Calculated properties

crystal & symmetry & system & theory & volume [Å³/atom] & measured \\
\hline
Sr2GaGe & P21/m & - & r2SCAN meta-GGA & 29.9 & - \\
palladium silicide (Pd2Si) & Fm-3m, No. 225 & - & HISS & 15.1 & Pd2Si (P-62m): volume 13.94 Å³/atom (diffraction) \\
ferruccite (sodium fluoborate) & - & - & r2SCAN+D4 & 11.5 & volume 12.11 Å³/atom (diffraction) \\
Ga3In2P5 & Cm, No. 8 & uniaxially strained by +2.4% along [010] & HSE06 hybrid DFT & 22.6 & - \\
B1 strontium sulphide & - & - & DFT (PBEsol) & 26.6 & volume 27.14 Å³/atom (diffraction) \\
CaSb2TiO6 & R3, No. 146 & - & DFT (PBEsol) & 14.4 & - \\
NiBTe3 & C2/m, No. 12 & - & r2SCAN+rVV10 & 22.6 & - \\
Hf6ScLu7N14 & R-3, No. 148 & - & r2SCAN meta-GGA & 12.3 & - \\
NaBH4 & P42/nmc & - & r2SCAN meta-GGA & 8.9 & - \\
PtCo3Al4 & P4/mmm & - & DFT (PBEsol) & 12.0 & - \\
scheelite-type LuLF & - & - & optB88-vdW & 11.7 & - \\
C49 hafnium disilicide & Cmcm, No. 63 & - & MACE-MPA-0 (machine-learned potential) & 16.1 & volume 16.23 Å³/atom (diffraction) \\
Li2CaLa3Co3Cu3 & C2 & - & r2SCAN meta-GGA & 20.3 & - \\
Ga3InP2Sb2 & P3m1, No. 156 & - & DFT (PBEsol) & 25.6 & - \\
MgSb5 & C2/m, No. 12 & - & r2SCAN+rVV10 & 31.7 & - \\
Ra2CmSbO6 & Fm-3m, No. 225 & - & r2SCAN meta-GGA & 16.1 & - \\